Simulation summary

Formula; Symmetry; Case; Functional; Remark; Result; experiment
CrCs₂Cu₃F₁₂; R3̄m, no. 166; -; r²SCAN+U; -; "energy above hull 0.0 meV/atom; density 4.35 g/cm³"; -
B₆Ca₃Rh₈; Fmmm, no. 69; -; r²SCAN + SOC; The undoped crystal's own electrons and holes change the coefficient by 10 μV/K or more up to 10²¹ per cm³ at 300 K, up to 10²¹ at 600 K and up to 10²¹ at 900 K, and the second set's often at heavier doping and lower temperature too. Those values, of which some even have their sign reversed, hang on the overlap, and on giving electrons and holes the same relaxation time. r2SCAN can close a real gap; "undoped Seebeck coefficient (300 K) 0 μV/K; undoped Seebeck coefficient (600 K) -1 μV/K; undoped Seebeck coefficient (900 K) -1 μV/K"; -
CaGaN; P4/nmm, no. 129; Nb in dilute solid solution; r2SCAN; "it replaces Ca; with a chemical potential of -1.28 eV for the replaced atom"; heat of solution from its element -1.83 eV; -
Mg5ZnGa4; P4/mmm; -; r2SCAN; -; "electrons per atom (filled shells, Zn 3d) 10; band centre from the Fermi level (filled shells, Zn 3d) -7.72 eV; electrons per atom (filled shells, Ga 4s) 1.6; band centre from the Fermi level (filled shells, Ga 4s) -5.98 eV; electrons per atom (filled shells, Ga 4p) 2.8; band centre from the Fermi level (filled shells, Ga 4p) -3.06 eV"; -
CsCl-type LaZn; Pm3̄m, no. 221; -; r²SCAN+SOC; -; volume 26.4 Å³/atom; volume = 26.37 Å³/atom (diffraction)
Sr2GdRuO6; P21/c; -; r2SCAN; -; "electrons per atom (filled shells, Gd 5d) 1.3; band centre from the valence band top (filled shells, Gd 5d) -3.04 eV; electrons per atom (filled shells, Gd 4f) 7.1; band centre from the valence band top (filled shells, Gd 4f) -2.47 eV; electrons per atom (filled shells, Ru 4d) 5.5; band centre from the valence band top (filled shells, Ru 4d) -4.14 eV"; -
NaNbO₃; P4mm, no. 99; -; r²SCANh; -; theoretical smallest direct gap 3.907 eV; NaNbO3 (Pbcm): smallest direct gap = 4.45 eV (295 K, spectroscopic ellipsometry)
Sc₅Sn₄; Cmce, no. 64; -; r2SCAN; -; energy of formation -0.73 eV/atom; -
FeGeNSr₂; P2₁/m, no. 11; -; r2SCAN; -; "field gradient Vzz (N) -0.68 ×10²¹ V/m²; field gradient's asymmetry (N) 0.80; quadrupole coupling size (N) 0.335 MHz; highest NQR line (N) 0.318 MHz"; -
Ba2Mn2AlF11; P32; -; r²SCAN+U; -; "energy above hull 33 meV/atom; density 4.54 g/cm³"; -
Mg2V4CN; P-3m1; -; HSE06; -; lowest optical phonon at the zone centre (negative if imaginary) 75.00 cm⁻¹; -
Ag4AuBr5; R3m; -; HSE06; -; "theoretical least direct gap 1.17 eV; theoretical band gap with spin-orbit coupling 0.93 eV; theoretical least direct gap with spin-orbit coupling 0.93 eV"; -
C6H4Br2O2S; Pc; +1% biaxial strain in the (001) plane; DD-r²SCANH; -; theoretical smallest direct gap 5.740 eV; -
Au₅Ge₃La₂(103) slab; P4mm, no. 99; slab: large; r2SCAN; -; "adsorption energy of H by r2SCAN -0.26 eV; adsorption energy of OOH by r2SCAN 2.036 eV; adsorption energy of H less that of OOH by r2SCAN -2.30 eV"; -
Al₅As₈Ga₃; Cm, no. 8; neutral Al vacancy defect (Vac_Al) (site 2 of 4), 32-atom cell, chemical potentials of the pure elements; r2SCAN; -; defect formation energy 4.35 eV; -
In₂Zn; I4/mcm, no. 140; -; r2SCAN; -; "electrons per atom (filled shells, Zn 3d) 10; band centre from the Fermi level (filled shells, Zn 3d) -7.84 eV; electrons per atom (filled shells, In 5s) 1.4; band centre from the Fermi level (filled shells, In 5s) -4.79 eV; electrons per atom (filled shells, In 5p) 2.1; band centre from the Fermi level (filled shells, In 5p) -3.70 eV"; -
nitratine (NNaO₃); -; -; r2SCAN; -; distance to the next valence band 0.00 eV; -
CuRhSe₄Sn; Imma, no. 74; -; r²SCAN shifted to the HSE06 gap; -; "theoretical onset above band gap 0.32 eV; onset of direct absorption at 10 per μm 1.62 eV; direct absorption at 589 nm 30 per μm; efficiency of an ideal solar cell 0.5 μm thick by direct absorption 19.7 %"; -
CaZnSn; P63/mmc; -; r2SCAN; -; "mean Bader charge (Ca) 1.41 e; mean Bader charge (Zn) -0.23 e; mean Bader charge (Sn) -1.18 e"; -
Lu2O2S; P63/mmc; on the lattice of Sc2O2S; HSE06+BSE; -; refractive index at 589 nm with excitons 2.359; -
CrHf₂Mn; Fm3̄m, no. 225; -; HSE06; -; lowest optical phonon at the zone centre (negative if imaginary) 133.1 cm⁻¹; -
Ga₅InSe₃Te₃; Cm, no. 8; two-dimensional crystal, 2-layer slab; MACE-MPA-0+D3(BJ) (machine-learned potential); -; cleavage energy 0.35 J/m2; -
Au₃NbS₂Se₂; Cmm2, no. 35; -; vdW-DF-C09; -; theoretical smallest direct gap 1.126 eV; -
AsIn₄P₃(001) slab; Amm2, no. 38; terminated by half a layer of In, with AsP beneath, from the bulk band edges; HSE06; -; surface ionization energy 4.97 eV; -
BaCaFe4O7; Cc; -; r²SCAN+U; -; "nearest neighbours (Fe–O) 1.86 Å; nearest neighbours (Ba–O) 2.70 Å"; -
CdK₄O₈Pd₃; C2/m, no. 12; -; r2SCAN; -; "electron mass (at 5° from [10−1]) 1.2 m_e; electron mass (along b) 2.0 m_e; electron mass (at 25° from the normal to the ab plane) 2.8 m_e"; -
calcium ferrite-type O₄Sc₂Sr(100) slab; -; Sr-terminated, with O beneath, from the bulk band edges; HSE06; -; surface electron affinity -0.24 eV; -
CFe₂Sc₂Si₂; C2/m, no. 12; -; r2SCAN; -; "electrons per atom (filled shells, Sc 3d) 1.9; band centre from the Fermi level (filled shells, Sc 3d) -2.45 eV; electrons per atom (filled shells, Fe 3d) 7.0; band centre from the Fermi level (filled shells, Fe 3d) -2.23 eV; electrons per atom (filled shells, Si 3p) 3.1; band centre from the Fermi level (filled shells, Si 3p) -3.52 eV"; -
Th3P4-type La₃Se₄; -; P-on-Se substitution (P_Se), dopant: P, 12.5%; HSE06; -; density of states within about 0.4 eV of the Fermi level 0.410 states/eV per atom; -
AgLa₂PtZn; P2₁/m, no. 11; -; r2SCAN; -; "reflectance (450 nm) 41 %; reflectance (550 nm) 54 %; reflectance (633 nm) 58 %; reflectance (650 nm) 59 %"; -
MnNa₂Te₆Zr₂; C2/m, no. 12; -; r²SCAN+rVV10; -; "electrons per atom (filled shells, Mn 3d) 5.4; band centre from the valence band top (filled shells, Mn 3d) -3.26 eV; electrons per atom (filled shells, Zr 4d) 2.7; electrons per atom (filled shells, Te 5s) 1.8; band centre from the valence band top (filled shells, Te 5s) -10.90 eV; electrons per atom (filled shells, Te 5p) 4.7"; -
Mo3Ge; P4/mmm; -; r²SCAN+SOC; -; volume 15.2 Å³/atom; -